Experimental results

[experimental] ScPd2Sn (Fm-3m, 16 atoms per cell, polycrystal, powder X-ray diffraction): conventional cell volume = 274.9 Å³, or 17.18 Å³ per atom
[experimental] Cu2V2O7 (alpha, orthorhombic, Fdd2, Z = 8, ceramic, 300 K, powder XRD): conventional cell volume = 1123 Å³, or 12.76 Å³ per atom
[experimental] Li3P (Na3As type, P63/mmc, 8 atoms per cell): conventional cell volume = 120.1 Å³, or 15.01 Å³ per atom
[experimental] W2B (I4/mcm, Z = 4, tabulated value quoted from Samsonov et al.): conventional cell volume = 146.7 Å³, or 12.23 Å³ per atom
[experimental] KSbNO3F3 (Pbca, Z = 8, diffraction): conventional cell volume = 1125 Å³, or 15.63 Å³ per atom
[experimental] Sn2Rh (I4/mcm, Z = 4, diffraction): conventional cell volume = 232.4 Å³, or 19.37 Å³ per atom
[experimental] Ce(FeSb3)4 (Im-3, Z = 2, polycrystal, powder X-ray diffraction): conventional cell volume = 763.6 Å³, or 22.46 Å³ per atom
[experimental] C7H11NO4 (P21, Z = 2, 100 K, diffraction): conventional cell volume = 372.3 Å³, or 8.09 Å³ per atom
[experimental] Li6PS5Cl (argyrodite, F-43m, 52 atoms per cell, powder): conventional cell volume = 957.4 Å³, or 18.41 Å³ per atom
[experimental] Co2MnGe (L2_1 Heusler, Fm-3m, 16 atoms per cell): conventional cell volume = 189.1 Å³, or 11.82 Å³ per atom
[experimental] CoFe2O4 (spinel, Fd-3m, Z = 8): conventional cell volume = 598.9 Å³, or 10.69 Å³ per atom
[experimental] Pr3BWO9 (hexagonal, P63, Z = 2, 300 K, powder XRD): conventional cell volume = 364 Å³, or 13.00 Å³ per atom
[experimental] NaSbO3 (pyrochlore type, Fd-3m, Z = 16, poorly crystallized): conventional cell volume = 1061 Å³, or 13.27 Å³ per atom
[experimental] WC (P-6m2, Z = 1, X-ray diffraction): conventional cell volume = 20.75 Å³, or 10.38 Å³ per atom
[experimental] CaCO3 (calcite, R-3c, hexagonal axes, Z = 6, X-ray powder diffraction): conventional cell volume = 367.2 Å³, or 12.24 Å³ per atom
[experimental] AgI (P63mc, 4 atoms per cell, diffraction): conventional cell volume = 136.4 Å³, or 34.11 Å³ per atom
[experimental] NdOBr (PbFCl type, P4/nmm, 6 atoms per cell): conventional cell volume = 122.7 Å³, or 20.45 Å³ per atom
[experimental] CuZn (β, CsCl type, Pm-3m, 2 atoms per cell): conventional cell volume = 25.62 Å³, or 12.81 Å³ per atom
[experimental] CdCl2 (CdCl2 type, R-3m, hexagonal axes, Z = 3): conventional cell volume = 224.1 Å³, or 24.90 Å³ per atom
[experimental] Mn4Nb2O9 (P-3c1, 30 atoms per cell, diffraction): conventional cell volume = 328.8 Å³, or 10.96 Å³ per atom
[experimental] HoB2C2 (P4/mbm, 10 atoms per cell, diffraction): conventional cell volume = 100.9 Å³, or 10.09 Å³ per atom
[experimental] Hg4Pt (Im-3m, Z = 2, diffraction): conventional cell volume = 238.3 Å³, or 23.83 Å³ per atom
[experimental] Ba6Mg11F34 (P-1, 51 atoms per cell, diffraction): conventional cell volume = 675.6 Å³, or 13.25 Å³ per atom
[experimental] HgCr2S4 (spinel, Fd-3m, Z = 8): conventional cell volume = 1073 Å³, or 19.16 Å³ per atom
[experimental] ScTlSe2 (R-3m, hexagonal axes, 12 atoms per cell, powder): conventional cell volume = 311.3 Å³, or 25.95 Å³ per atom
[experimental] Sr7Nb6O21 (R-3, hexagonal axes, Z = 3, diffraction): conventional cell volume = 1347 Å³, or 13.20 Å³ per atom
[experimental] InZr3 (L1_2, Pm-3m, 4 atoms per cell): conventional cell volume = 88.72 Å³, or 22.18 Å³ per atom
[experimental] Bi2Te2Se (R-3m, hexagonal axes, 15 atoms per cell): conventional cell volume = 473.7 Å³, or 31.58 Å³ per atom
[experimental] BaFe2P2 (I4/mmm, 10 atoms per cell, diffraction): conventional cell volume = 183.5 Å³, or 18.35 Å³ per atom
[experimental] Mn2GaNi (F-43m, 16 atoms per cell, X-ray diffraction): conventional cell volume = 206.1 Å³, or 12.88 Å³ per atom
[experimental] Ti (hcp, P63/mmc, 2 atoms per cell): conventional cell volume = 35.2 Å³, or 17.60 Å³ per atom
[experimental] Sr2MoO4 (K2NiF4 type, tetragonal, I4/mmm, 14 atoms per cell, powder X-ray diffraction): conventional cell volume = 197.3 Å³, or 14.09 Å³ per atom